GaBP2 [P3m1, No. 156], ε_biax = +3% in the (0001) plane by PBEsol -> polycrystalline transverse sound velocity 4.517 km/s, Debye temperature from elastic constants 583.6 K
Si2As2O [Cmc21, No. 36] by PBE -> polycrystalline transverse sound velocity 2.869 km/s, Debye temperature from elastic constants 340.3 K
ordered In0.5Al0.5P [P-4m2, No. 115] by PBEsol -> polycrystalline transverse sound velocity 3.196 km/s, Debye temperature from elastic constants 374.5 K
CuPd3 [Pm-3m] by PET-OMAD-S (machine-learned potential) -> polycrystalline transverse sound velocity 2.049 km/s, Debye temperature from elastic constants 286.9 K
TlBiTeSe [C2/m, No. 12] by PBEsol -> polycrystalline transverse sound velocity 1.602 km/s, Debye temperature from elastic constants 168.8 K
ordered Cs0.5K0.5Cl [P4/mmm, No. 123] by PBEsol -> polycrystalline transverse sound velocity 1.669 km/s, Debye temperature from elastic constants 166.9 K
hexagonal diamond elemental silicon, +1% [11-20] uniaxial strain by PBEsol -> polycrystalline transverse sound velocity 5.109 km/s, Debye temperature from elastic constants 619.2 K [observed: unstrained Si (Fd-3m): transverse speed of sound = 5.35 km/s (298 K, isotropic average from elastic moduli); unstrained Si (diamond type, Fd-3m): Debye temperature = 625 K]
HfBe [Cmmm, No. 65] by PBEsol -> polycrystalline transverse sound velocity 2.638 km/s, Debye temperature from elastic constants 355.9 K
Zn2STe [R3m], -0.5% uniaxial strain along [0001] by PBEsol -> polycrystalline transverse sound velocity 2.306 km/s, Debye temperature from elastic constants 268.4 K
ScGaAl2N4 [P-42m], +2.4% biaxial strain in the (001) plane by PBEsol -> polycrystalline transverse sound velocity 4.340 km/s, Debye temperature from elastic constants 634.9 K
B2 cobalt monoaluminide [Pm-3m, No. 221] by PBEsol -> polycrystalline transverse sound velocity 4.330 km/s, Debye temperature from elastic constants 638.5 K [observed: Debye temperature = 630 K (calorimetric, adiabatic low-temperature calorimetry)]
Ga2InN3 [I-4m2, No. 119] by PBEsol -> polycrystalline transverse sound velocity 3.550 km/s, Debye temperature from elastic constants 505.9 K
Mg4SnSi [P4/mmm] by PET-OMAD-S (machine-learned potential) -> polycrystalline transverse sound velocity 3.163 km/s, Debye temperature from elastic constants 366.1 K [observed: Mg2Si0.5Sn0.5 (alloy, Fm-3m): Debye temperature = 262 K (polycrystal, calorimetric, Sb-doped; from T3 term counting one oscillator per formula unit, low-temperature heat capacity)]
ordered Mg0.75Zn0.25S [P-43m, No. 215] by PET-OMAD-S (machine-learned potential) -> polycrystalline transverse sound velocity 2.776 km/s, Debye temperature from elastic constants 333.3 K
YScN2 [Cm] by PET-MAD-S 1.6 (machine-learned potential) -> polycrystalline transverse sound velocity 5.065 km/s, Debye temperature from elastic constants 706.0 K
InGa3N3As [Cm, No. 8] by LDA -> polycrystalline transverse sound velocity 3.075 km/s, Debye temperature from elastic constants 418.2 K
Ag3Pb [Pm-3m, No. 221] by PBEsol -> polycrystalline transverse sound velocity 1.320 km/s, Debye temperature from elastic constants 165.9 K
ordered Sn0.5Si0.5C [P-4m2, No. 115] by PBEsol -> polycrystalline transverse sound velocity 4.711 km/s, Debye temperature from elastic constants 661.8 K
ordered Mg2Si0.25Ge0.75 [Pm-3m, No. 221] by LDA -> polycrystalline transverse sound velocity 3.918 km/s, Debye temperature from elastic constants 467.8 K
Hf4SiGe3S4 [I-42m, No. 121] by PBEsol -> polycrystalline transverse sound velocity 3.226 km/s, Debye temperature from elastic constants 416.4 K
SrCaZnN2 [Cmcm] by PET-OMAD-S (machine-learned potential) -> polycrystalline transverse sound velocity 2.958 km/s, Debye temperature from elastic constants 380.9 K
Al3P2As [P3m1, No. 156] by LDA -> polycrystalline transverse sound velocity 3.952 km/s, Debye temperature from elastic constants 476.4 K
ordered AlSb0.25As0.75 [Pmm2, No. 25] by PBE+D3(BJ) -> polycrystalline transverse sound velocity 3.123 km/s, Debye temperature from elastic constants 356.9 K
CsPbBr2Cl [P4/mmm, No. 123] by PBEsol -> polycrystalline transverse sound velocity 1.420 km/s, Debye temperature from elastic constants 139.8 K